First-principles data

HSE predicts that AlNb4Te4Se4 (F-43m) has a size of the largest magnetic moment inside any niobium atomic sphere of 0.42 μB. r²SCAN predicts that Zn6S5Te (P3m1, #156) has a volume of 21.0 Å³ per atom. r²SCAN predicts that PtSc4C2 (Cmcm, #63) has a theoretical Eg of 0.00 eV. r2SCAN+U gives UPbLi2Cl8 (P-1, #2) a net spin moment of 0.17 μB per atom. r2SCAN+rVV10 predicts that Rb4LaCe3Te8 (R-3m) has an energy above hull (E_hull) of 0.0 meV atom⁻¹, an E_coh of 4.22 eV per atom, a mass per unit volume of 5.00 g/cm3 and a formation energy E_f calculated with spin–orbit coupling (SOC) of -1.677 eV per atom. r²SCAN gives Ag2Ca (Imma, #74) a lattice constant a of 4.682 Å, a b of 7.294 Å, a cell parameter along the c axis of 8.120 Å, a mass per unit volume of 6.127 g/cm3, a ⟨dNN⟩ of 2.904 Å and a d_min(Ca–first shell) of 3.231 Å. In experiments on it, a = 4.68, b = 7.26, c = 8.14 Å (diffraction, on the paper's own axes). r2SCAN shifted to the HSE06 gap predicts that Pt2AgS3 (P-3m1, #164) has a theoretical optical absorption onset relative to Eg of 0.40 eV, a direct absorption edge (α = 10 μm⁻¹) of 1.44 eV, an α_direct at λ = 589 nm of 39 per μm and a theoretical maximum power conversion efficiency of a 0.5 μm thick solar cell from direct absorption of 21.0 %. r2SCAN+rVV10 predicts that CsBeMnSe3 (Cmcm) has an abs(CQ) for Be of 0.194 MHz, a highest ν_NQR(Be) of 0.098 MHz, an electric field gradient Vzz at Mn of 2.31 ×10²¹ V/m², a Mn-site field-gradient asymmetry parameter of 0.12, an abs(CQ) for Mn of 18.4 MHz and a highest ν_NQR(Mn) of 5.52 MHz. r2SCAN shifted to the HSE06 gap gives Zn2AlO2N (Cmc21) a RI at 589 nm (along a) of 2.00, a n (E ∥ b, λ = 589 nm) of 1.99 and a refractive index nc at 589 nm of 2.01. r²SCAN gives Ti3V3Au2 (R32) a Ti 3d projected DOS at the Fermi level (states/eV per Ti atom) of 0.47, a V 3d projected DOS at the Fermi level (states/eV per V atom) of 0.63 and an Au 5d projected DOS at the Fermi level (states/eV per Au atom) of 0.072. r²SCAN predicts that Al2Ag3Ca2 (C2/m, #12) has a width of the photon-energy range with hyperbolic dispersion of 0.00 eV and an average interband ε₂ between 800 and 2500 nm of 41. r2SCAN+rVV10 gives the (11-1) surface of Ba3S4I2 (C2/c) (ending in I over Ba, from the bulk band edges) an E_vac − E_VBM of 5.02 eV. r2SCAN + spin-orbit coupling gives hole carriers in Al2AuCuO4 (P-6m2, #187) (remark: The undoped crystal's own electrons and holes change the coefficient by 10 μV/K or more up to 10¹⁸ per cm³ at 900 K, and the second set's often at heavier doping and lower temperature too. Those values hang on the gap, and on giving electrons and holes the same relaxation time. r2SCAN usually makes a gap too narrow. HSE06 gives these bands a gap of 2.11 eV) a thermopower at 600 K for a doping level of 1e+18 cm⁻³ of 725 uV/K, a thermopower at 600 K for a doping level of 1e+19 cm⁻³ of 527 uV/K, a thermopower at 600 K for a doping level of 1e+20 cm⁻³ of 331 uV/K and a thermopower at 600 K for a doping level of 1e+21 cm⁻³ of 153 uV/K. MS-B86bl predicts that ordered Ba0.5Sr0.5Mg2InGa (Amm2, #38) has an E_f of -0.34 eV per atom. r2SCAN shifted to the HSE06 gap predicts that double perovskite MoMgBa2O6 has a long-wavelength refractive index of 2.20, a high-frequency relative permittivity of 4.82, an optical constant n at 589 nm of 2.29, a reciprocal dispersive power of 17, a direct absorption edge (α = 1 μm⁻¹) of 3.78 eV and a theoretical optical absorption onset relative to Eg of 0.32 eV. r2SCAN+rVV10 predicts that EuRbPS4 (P21/m, #11) has an energy above hull (E_hull) of 0.0 meV atom⁻¹, an E_coh of 4.09 eV per atom and a mass per unit volume of 3.64 g/cm3. r2SCAN shifted to the HSE06 gap gives LaAcH6 (R-3m) a theoretical optical absorption onset relative to Eg of 0.61 eV, a direct absorption edge (α = 10 μm⁻¹) of 2.46 eV, an α_direct at λ = 589 nm of 6.7 per μm and a theoretical maximum power conversion efficiency of a 0.5 μm thick solar cell from direct absorption of 14.2 %. r2SCAN+rVV10 gives amorphous Ge48Se40Te12 (remark: a learned potential made the glass) an isochoric specific heat capacity from harmonic phonons at 100 K of 0.220 kJ/(kg K), an isochoric specific heat capacity from harmonic phonons at 150 K of 0.259 kJ/(kg K), an isochoric specific heat capacity from harmonic phonons at 200 K of 0.277 kJ/(kg K), an isochoric specific heat capacity from harmonic phonons at 250 K of 0.286 kJ/(kg K), an isochoric specific heat capacity from harmonic phonons at 300 K of 0.292 kJ/(kg K) and an isochoric specific heat capacity from harmonic phonons at 400 K of 0.297 kJ/(kg K). HSE03 predicts that TlCdAs3O6 (R3, #146) has a lowest q = 0 optical phonon frequency ν_opt (minus sign if imaginary) of 38.62 cm⁻¹. HSE06+D3 gives ZrHf2S2Se4 (C2/m, #12) a theoretical minimum direct band gap of 1.472 eV and a harmonic mean of the directional hole effective masses of 0.296 m_0. AMSET, without screening, in r2SCAN with spin-orbit coupling gives ZrRu2Si (Fm-3m, #225) (temperature: 900, carriers: holes, doping: 19) a Seebeck coefficient calculated with AMSET at 900 K and a hole concentration of 10¹⁹ cm⁻³ of 318 uV/K. vdW-DF2 predicts that tetragonal Fe2B has an E_f of -0.14 eV per atom. In the lab, it shows a formation enthalpy of -17 kcal/mol (298 K). r2SCAN+rVV10 and r2SCAN gives SnGeS2 (Pmn21) (remark: signs depend on the cell's orientation) an e15 coefficient of 0.61 C/m², an e24 coefficient of -0.11 C/m², an e31 coefficient of 0.30 C/m², an e32 coefficient of -0.08 C/m² and an e33 coefficient of 0.59 C/m². r²SCAN predicts that MnSiN2 (Pna21, #33) has a largest spin magnetic moment in an atom-centered sphere of 3.87 μB, an average spin splitting within 1 eV below the valence band maximum of 0.024 eV, a mean spin-splitting energy over the first 1 eV of the unoccupied bands of 0.024 eV and a relative energy of the lowest-lying non-altermagnetic spin structure (lowest altermagnet taken as zero) of 34 meV per magnetic atom.